Simulation summary

[r²SCAN] La2NCl3 (Ibam): electronic permittivity = 4.08, lowest optical vibration at Γ = 29 cm⁻¹, highest vibration at Γ, with the longitudinal shift = 559 cm⁻¹, mean frequency of the polar vibrations = 32 cm⁻¹
[PBE+D4] wurtzite AlN, N-site C (CN), +0.75% (0001) epitaxial strain, dopant fraction 1/18: theoretical widest gap near the Fermi level = 3.506 eV, theoretical gap between filled and empty levels = 0.341 eV; vs lab value: undoped AlN (wurtzite, P63mc): band gap = 6.2 eV (300 K, direct)
[HSE06+D3] Bi3LuO4Se2 (P4mm, #99): volume = 17.2 Å³/atom
[PET-OMAD-S (machine-learned potential)] SnAuPdSb (P3m1, #156): lowest optical phonon at the zone centre (negative if imaginary) = 66.09 cm⁻¹
[GGA-PBEsol] rutile GeO2, -2.4% isotropic strain within the (001) plane: lowest optical phonon at the zone centre (negative if imaginary) = 136.6 cm⁻¹
[r²SCAN] rocksalt CsF: density = 4.64 g/cm³, energy above competing phases = -352 meV/atom, cohesive energy = 3.64 eV/atom; vs lab value: density = 4.64 g/cm³ (single crystal), cohesive energy = 164.5 kcal/mol
[r²SCAN] PdF4 (I4/mmm, #139): net moment = 0.18 μB/atom
[r²SCAN] BeTaGe (P63/mmc, #194): volume = 13.4 Å³/atom
[r²SCAN+U+rVV10] MnBiF6 (P42/m, #84): volume = 12.3 Å³/atom
[r²SCAN+rVV10] BiLa2Sb (R-3m, #166): energy of formation = -1.41 eV/atom
[GGA-PBEsol] antiperovskite Ca3NSb: shear modulus (Hill average) = 53.12 GPa, Young's modulus (Hill average) = 124.1 GPa, elastic constant C11 = 135.0 GPa, elastic constant C12 = 26.00 GPa, elastic constant C44 = 52.20 GPa, Poisson's ratio (Hill average) = 0.168
[GGA-PBEsol] AuK2Sb (Cmcm, #63): density = 5.03 g/cm³
[GGA-PBEsol] CaF2-type Ga2Pt, +2% isotropic strain within the (110) plane: electron-phonon coupling constant λ = 0.683, electrons' mean free path at 300 K = 7.393 nm
[GGA-PBEsol] In2Na (P63/mmc, #194) (remark: without LO-TO splitting): top optical phonon = 165 cm-1
[HSEsol] YKS2 (R-3m, #166): net moment = 0.00 μB/atom
[GGA-PBEsol] RhPtCuAl3 (P4mm): lowest optical phonon at the zone centre (negative if imaginary) = 82.78 cm⁻¹
[derived from r²SCAN and from AFQMC on cohesion (with the RPA's size correction)] BeB2C2 (Cc, #9): cohesive energy by AFQMC per volume = 0.793 eV/Å³
[r²SCAN] AlMoB4 (P6/mmm, #191): spin polarisation of the current, negative for the minority spin = 0.0 %, lowest plasma frequency of any direction = 5.63 eV, highest plasma frequency of any direction = 6.10 eV, resistivity times mean free path = 9.2 10⁻¹⁶ Ω m², resistivity times mean free path, along the best axis = 8.7 10⁻¹⁶ Ω m², resistivity times mean free path, along the worst axis = 9.4 10⁻¹⁶ Ω m²
[r²SCAN+rVV10] ordered ZrTeBr0.5Cl0.5 (Pmn21, #31): theoretical band gap = 0.00 eV
[r²SCAN with spin-orbit coupling in second variation] LiMnWCl6 (P312): anisotropy constant K in r2SCAN = 2.40 MJ/m³, anisotropy energy per magnetic atom in r2SCAN = 1.592 meV, orbital moment of the most magnetic atom in r2SCAN = 0.001 μB
[r²SCAN] Li5P (P6/mmm, #191): volume = 14.2 Å³/atom
[r²SCAN+rVV10] CuAlS2 (P-3m1): net moment = 0.00 μB/atom
[HSE06@PBE] BaF2 (Fm-3m, #225), cell parameters taken from PbF2: theoretical band gap = 9.41 eV; vs lab value: unstrained BaF2 (Fm-3m): band gap = 10.5 eV
[HSE06@PBE] Zn2MgSeTe2 (Imm2, #44): theoretical smallest direct gap = 2.078 eV